Calculated properties

[DFT (r2SCAN)] Sc2Hf2CoIrCu2 (P-4m2, No. 115): volume = 16.4 Å³/atom
[hybrid DFT (HSE06)] AgAs2 (Pca2_1, No. 29): volume = 23.4 Å³/atom
[DFT (r2SCAN)] GaAsO4 (Cmcm): volume = 11.2 Å³/atom; vs measured: GaAsO4 (P3121): volume 13.61 Å³/atom (173 K, diffraction)
[DFT (r2SCAN)] Mn2ZrS4 (P4_122, No. 91): volume = 20.9 Å³/atom
[DFT (r2SCAN)] Ca3Au2In (P4/mmm, No. 123): volume = 25.1 Å³/atom
[r2SCAN+U] TiGeO2 (Pmmn, No. 59): volume = 13.6 Å³/atom
[r2SCAN+rVV10] In2PaBr6 (P21/c): volume = 34.6 Å³/atom
[DFT (PBEsol)] Cd2SnGeP2Sb2 (C2, No. 5): volume = 27.8 Å³/atom